Computed values

compound, space group, system, theory, mean atomic volume [Å3/atom], experiment
TiRh3, Pm-3m, -, BEEF-vdW, 14.4, volume = 13.96 Å³/atom (diffraction)
monoclinic gallium(III) sulfide, -, 2 GPa, PBEsol, 20.3, "Ga2S3 (Cc) at ambient pressure: volume = 21.34 Å³/atom (294 K, diffraction)"
VO2(B), C2/m, -, r2SCAN, 11.3, volume = 11.42 Å³/atom (diffraction)
Ga8Pt3Ca3, C2/m, -, r2SCAN, 18.4, -
magnesium gallium selenide (MgGa2Se4), P-42m, -, LDA, 24.1, -
Cu2BaSi2, Cmcm, -, r2SCAN, 20.8, -
Tl2Ga2S3Te, P3m1, at 0.5 GPa, LDA, 25.0, -
Zn2Pt2IrNiTa2, C222, -1.6% biaxial strain parallel to (001), CHGNet 0.3.0 (machine-learned potential), 15.0, -